Computed values

We ran HSE on Pb₂InTaO₆ (space group R3, rhombohedral) and found that its theoretical smallest direct band-gap energy E_g,dir is 4.05 eV, its crystal density is 9.62 g/cm3 and its decomposition energy (negative if stable) is 45 meV/atom.
When a (0001)-oriented surface of CaCuSb (space group P6₃/mmc, hexagonal) is calculated with GGA-PBE, the surface energy γ is 0.78 J/m2.
When CeZrN2Se (space group P3m1) (temperature: 300) is calculated with r²SCAN, the τ_4ph⁻¹/τ_tot⁻¹ for heat-carrying modes (r2SCAN-BTE, T = 300 K) is 6 % and the κ-weighted median phonon MFP (r2SCAN, BTE, 300 K) is 36.6 nm.
We ran GGA-PBEsol on AlB2-type YB₂ and found that its intrinsic resistivity at 300 K is 12.9 μΩ cm. Experimentally, YB2 (P6/mmm) has a resistivity of 39 μΩ cm (300 K).
We ran r²SCAN+U on Na₂FeTeO₆ (space group C2, monoclinic) and found that its magnetization M is 0.30 Bohr magnetons per atom.
We ran r²SCAN on CaNiAl9 (space group P63/mmc) and found that its volume per atom is 17.6 Å^3/atom. In the lab, it shows a volume of 18.07 Å³/atom (diffraction).
We ran r²SCANh on CuAl₂PN₄ (space group P-42m, tetragonal) and found that its magnetization M is 0.00 Bohr magnetons per atom.
We ran r²SCAN on LiCuH₂ (space group R-3m, rhombohedral) and found that its crystal density is 4.06 g/cm3, its decomposition energy (negative if stable) is 147 meV/atom and its cohesive energy is 2.62 eV per atom.